Simulation summary

Q: What does r²SCAN give for orthorhombic Cr2 Ga1 V1 (space group Ama2)?
A: The C_v(50 K) is 15.6 J/(mol K), the C_v(100 K) is 53.6 J/(mol K), the C_v(200 K) is 84.0 J/(mol K), the C_v(298 K) is 92.0 J/(mol K), the C_v(600 K) is 98.0 J/(mol K) and the C_v(1000 K) is 99.2 J/(mol K).

Task: estimate the r²SCAN+rVV10 result for ZnIn2Te2Se2 (space group C2).
Answer: C_v(50 K) 77.0 J/(mol K), C_v(100 K) 130.9 J/(mol K), C_v(200 K) 161.0 J/(mol K), C_v(298 K) 168.0 J/(mol K), C_v(600 K) 172.9 J/(mol K) and C_v(1000 K) 174.3 J/(mol K)

Q: What does r²SCAN+rVV10 give for orthorhombic Ge1 P1 S1 (space group Pnna)?
A: The C_v(50 K) is 15.9 J/(mol K), the C_v(100 K) is 33.6 J/(mol K), the C_v(200 K) is 56.1 J/(mol K), the C_v(298 K) is 65.1 J/(mol K), the C_v(600 K) is 72.3 J/(mol K) and the C_v(1000 K) is 73.8 J/(mol K).

Q: What does r²SCAN give for monoclinic F5 Mg4 N1 (space group C2/m)?
A: The C_v(50 K) is 19 J/(mol K), the C_v(100 K) is 74 J/(mol K), the C_v(200 K) is 160 J/(mol K), the C_v(298 K) is 199 J/(mol K), the C_v(600 K) is 235 J/(mol K) and the C_v(1000 K) is 244 J/(mol K).

Task: estimate the r²SCAN+rVV10 result for rhombohedral In3 Te8 Ti1 Y3 (space group R-3m).
Answer: C_v(50 K) 204 J/(mol K), C_v(100 K) 310 J/(mol K), C_v(200 K) 356 J/(mol K), C_v(298 K) 366 J/(mol K), C_v(600 K) 372 J/(mol K) and C_v(1000 K) 374 J/(mol K)

Q: What does r²SCAN give for orthorhombic Al2 O3 (space group Pbcn)?
A: The C_v(50 K) is 1.5 J/(mol K), the C_v(100 K) is 13.5 J/(mol K), the C_v(200 K) is 52.5 J/(mol K), the C_v(298 K) is 79.5 J/(mol K), the C_v(600 K) is 110.0 J/(mol K) and the C_v(1000 K) is 119.0 J/(mol K).
Measurements on Al2 O3 (phase not stated) find a heat capacity of 77 J/(mol K) (298 K).

Task: estimate the r²SCAN result for pure-silica chabazite (SiO2).
Answer: C_v(50 K) 7.5 J/(mol K), C_v(100 K) 16.8 J/(mol K), C_v(200 K) 33.0 J/(mol K), C_v(298 K) 44.1 J/(mol K), C_v(600 K) 62.1 J/(mol K) and C_v(1000 K) 69.3 J/(mol K)
In the lab, SiO2 (alpha, P3121) shows a heat capacity of 44.43 J/(mol K) (298 K).

Task: estimate the r²SCAN+rVV10 result for monoclinic Ca1 Cu1 Mn1 Te3 (space group P2_1/m).
Answer: C_v(50 K) 70.8 J/(mol K), C_v(100 K) 118.2 J/(mol K), C_v(200 K) 140.4 J/(mol K), C_v(298 K) 145.2 J/(mol K), C_v(600 K) 148.8 J/(mol K) and C_v(1000 K) 149.4 J/(mol K)

Q: What does r²SCAN give for RuSi2 (space group Cmce)?
A: The C_v(50 K) is 4.8 J/(mol K), the C_v(100 K) is 22.8 J/(mol K), the C_v(200 K) is 51.0 J/(mol K), the C_v(298 K) is 62.1 J/(mol K), the C_v(600 K) is 71.4 J/(mol K) and the C_v(1000 K) is 73.5 J/(mol K).

Q: What does r²SCAN give for Ca4P2O (space group I4/mmm)?
A: The C_v(50 K) is 37.1 J/(mol K), the C_v(100 K) is 93.1 J/(mol K), the C_v(200 K) is 141.4 J/(mol K), the C_v(298 K) is 157.5 J/(mol K), the C_v(600 K) is 170.1 J/(mol K) and the C_v(1000 K) is 172.9 J/(mol K).

Task: estimate the r²SCAN+rVV10 result for orthorhombic As1 K1 S5 Sn1 (space group Pbam).
Answer: C_v(50 K) 59.2 J/(mol K), C_v(100 K) 112.8 J/(mol K), C_v(200 K) 164.0 J/(mol K), C_v(298 K) 181.6 J/(mol K), C_v(600 K) 194.4 J/(mol K) and C_v(1000 K) 197.6 J/(mol K)

Task: estimate the r²SCAN+rVV10 result for tetragonal B1 Ba2 Cl17 Zr6 (space group I4/m).
Answer: C_v(50 K) 179 J/(mol K), C_v(100 K) 377 J/(mol K), C_v(200 K) 541 J/(mol K), C_v(298 K) 593 J/(mol K), C_v(600 K) 632 J/(mol K) and C_v(1000 K) 642 J/(mol K)

Task: estimate the r²SCAN result for orthorhombic Al1 O4 Ta1 (space group Pbcn).
Answer: C_v(50 K) 9.0 J/(mol K), C_v(100 K) 30.0 J/(mol K), C_v(200 K) 75.6 J/(mol K), C_v(298 K) 103.8 J/(mol K), C_v(600 K) 135.0 J/(mol K) and C_v(1000 K) 144.0 J/(mol K)
When Al1 O4 Ta1 (C2/m) is measured, the heat capacity is 97.08 J/(mol K) (polycrystal, 273 K, DSC).

Q: What does r²SCAN give for K2HgCl4·H2O (space group Pbam)?
A: The C_v(50 K) is 92 J/(mol K), the C_v(100 K) is 153 J/(mol K), the C_v(200 K) is 192 J/(mol K), the C_v(298 K) is 206 J/(mol K), the C_v(600 K) is 222 J/(mol K) and the C_v(1000 K) is 230 J/(mol K).

Q: What does r²SCAN give for rhombohedral F6 Li1 P1 (space group R-3)?
A: The C_v(50 K) is 28.0 J/(mol K), the C_v(100 K) is 56.8 J/(mol K), the C_v(200 K) is 108.0 J/(mol K), the C_v(298 K) is 141.6 J/(mol K), the C_v(600 K) is 180.0 J/(mol K) and the C_v(1000 K) is 192.0 J/(mol K).

Task: estimate the r²SCAN result for monoclinic F2 In1 (space group C2/c).
Answer: C_v(50 K) 23.4 J/(mol K), C_v(100 K) 42.3 J/(mol K), C_v(200 K) 60.0 J/(mol K), C_v(298 K) 66.9 J/(mol K), C_v(600 K) 72.6 J/(mol K) and C_v(1000 K) 74.1 J/(mol K)